Simulation summary

crystal, symmetry, experiment, method, result
Hf2PdGa, P4/mmm, -, r²SCAN, imaginary dielectric function ε_2 (interband only) at 0.5 eV 61; imaginary dielectric function ε_2 (interband only) at 0.75 eV 53; imaginary dielectric function ε_2 (interband only) at 1 eV 29; imaginary dielectric function ε_2 (interband only) at 1.25 eV 20; imaginary dielectric function ε_2 (interband only) at 1.5 eV 29; imaginary dielectric function ε_2 (interband only) at 2 eV 18
B20 manganese silicide, "P213, No. 198", volume 11.82 Å³/atom (diffraction), PBE, average volume per atom 12 Å^3/atom